DFT results

formula; symmetry; system; experiment; functional; result
Cd1 O6 Sn2 Zn1; R3; -; -; MACE-MPA-0 (machine-learned potential); "elastic stiffness coefficient c44 17.69 GPa; Poisson's ratio (Voigt–Reuss–Hill average) 0.374; longitudinal sound speed in the polycrystalline material 5.125 km/s; polycrystalline shear wave velocity 2.301 km/s; elastic Debye temperature θ_D 331.5 K"
hexagonal Laves phase ReBe2; -; -; -; linear response in PBEsol; λ_ep 0.44
As1 B4 N3; P-43m; -; -; r²SCAN; "harmonic mean of the directional hole effective masses 0.379 m0; energy of mixing ΔE_mix (reference states: BN and BAs, both in space group F-43m) 709.1 meV atom⁻¹"
C1 Si3; R3m; -; -; DFT-LDA; "electronic DOS in a window of about ±0.2 eV centered on the Fermi energy 0.227 states/eV per atom; mean carrier speed at the Fermi energy 8.259 10⁵ m/s"
B12 Pa1; Fm-3m; compare: mixture; -; GGA-PBEsol; "PBEsol equilibrium volume 7.99 A^3/atom; formation energy calculated with the PBEsol functional -0.309 eV atom⁻¹"
Cu1 Rh1 Ti2; P4mm; -; -; GGA-PBEsol; average volume per atom 14 A^3/atom
CaCu2Si2; I4/mmm; -; -; r2SCAN+rVV10, for the best-conducting or the mean polarisation; ħω_p of the lowest plasmon (most conductive polarisation or polarisation average) 15.19 eV
Po2 Rb6 S1; P-62m; -; -; r2SCAN+rVV10; net spin moment 0.0 Bohr magnetons per atom
Mg6Cu16Si7-type Zr6Ni16Ge7; -; -; -; r²SCAN; "ρ 8.56 g/cc; energy relative to competing phases -29 meV atom⁻¹; cohesive energy (E_coh) 5.28 eV atom⁻¹; density of states at the Fermi energy 0.58 per eV per atom"
Bi3 Se4; R-3m; -; -; r2SCAN+rVV10; net spin moment 0.0 Bohr magnetons per atom
Ba3 Ga1 N3; P63/m; -; -; HSE; computed min. direct gap 1.28 eV
Al3 Cu1 Ni2 Sc3; P-6; -; -; r²SCAN; bulk modulus K 112 GPa
Hf4 O13 Ta2; P-1; -; -; r²SCAN; E_f -3.5 eV atom⁻¹
O3 Sc1 Y1; R-3c; -; -; GGA-PBE; average volume per atom 14 A^3/atom
Au3 Pd1; Pm-3m; on the lattice of Au3Cu; -; GGA-PBEsol; "mean carrier speed at the Fermi energy 9.795 10⁵ m/s; free-carrier plasma energy averaged over all directions 7.484 eV; direction-averaged ρλ 9.235 10⁻¹⁶ Ω m²"
NaCl-type sodium hydride; -; at 6 GPa; -; DFT-LDA; computed minimum direct band gap 4.742 eV
Bi1 Mo1 N3; P4mm; 2D sheet, 1 layer; -; DFT-LDA; energy of cleavage 2.5 J/m²
Ni3 P1 Pd3 Si2; P-62m; -; -; DFT-LDA; "ρ 9.02 g/cc; density of states at the Fermi energy 0.20 per eV per atom"
Lu1 Na1 O2; R-3m; -; -; PBEsol ΔSCF, scaled to measurement; estimated lowest 4f→5d absorption energy of Ce³⁺ 2.74 eV
Cs2 Na1 O8 Tl1 W2; P3m1; -; -; HSE; net spin moment 0.0 Bohr magnetons per atom
In1 Rh1 Y2; Fm-3m; -; -; r²SCAN; "ρ 7.07 g/cc; cohesive energy (E_coh) 4.66 eV atom⁻¹; density of states at the Fermi energy 0.534 per eV per atom"
Hf1 Nb1 Re1 Ru1; F-43m; -; -; r²SCAN; computed bandgap 0.0 eV
In1 S2 Y1; P-3m1; -; -; r²SCAN; "average hole effective mass (r2SCAN) 0.35 m0; electron density-of-states effective mass 0.88 m0; smallest principal value of the conduction-band effective mass tensor 0.22 m0; effective electron mass m_n* in the direction of largest mass 0.35 m0; energy separation to the next conduction band at the CBM 1.63 eV; DOS effective mass m_d* for holes 0.41 m0"
Li5 O1 P1; F-43m; -; -; GGA-PBE; computed minimum direct band gap 0.621 eV
hexagonal sodium antimonide; -; +1% biaxial strain in the (0001) plane; unstrained Na3Sb (P63/mmc): volume = 29.48 Å³/atom (diffraction); r²SCAN; average volume per atom 30 A^3/atom
I6 Li2 Sn1; P-31m; -; -; r2SCAN+rVV10; "hole effective mass in the heaviest direction 2.68 m0; vertical energy spacing from the valence band edge to the next band below 0.15 eV; minimum interband spacing to the next-higher band over near-edge electron states 3.74 eV; minimum VB1–VB2 splitting over states near the VBM 0.00 eV; average in-plane hole effective mass 1.17 m0"
Ge3N4; I-43d; B substituting for Ge, 1 in 12; -; DFT-LDA; "computed largest E_g near the Fermi energy 1.962 eV; computed ε(lowest unoccupied) − ε(highest occupied) 0.000 eV"
scandium bromide (ScBr3); R-3; -; -; r2SCAN+rVV10; "maximum phonon frequency ω_max at the Gamma point (no NAC) 298 cm-1; wavenumber of the most intense Raman band in the 120–400 cm⁻¹ region 171 cm-1; absolute Raman efficiency of the dominant line in the 120–400 cm⁻¹ window 412.6 10⁻⁹ per cm and steradian; total Raman dS/dΩ (non-LO modes, 120–400 cm⁻¹) 585.9 10⁻⁹ per cm and steradian; Raman area ratio A_peak/A_total (strongest peak within 120–400 cm⁻¹ over full spectrum) 49 %"
As2 Cu3 K1 O10; C2/m; -; -; r²SCAN; "ρ 4.25 g/cc; energy relative to competing phases 102 meV atom⁻¹; cohesive energy (E_coh) 3.93 eV atom⁻¹"
Rh2Cd5; Pbam; -; -; r²SCAN; computed bandgap 0.0 eV
Se4 V5; I4/m; -; -; r²SCAN; net spin moment 0.0 Bohr magnetons per atom
Cd1 S2 Se2 Zn3; Cmm2; +2.4% biaxial strain in the (100) plane; -; PBE+U; computed minimum direct band gap 1.088 eV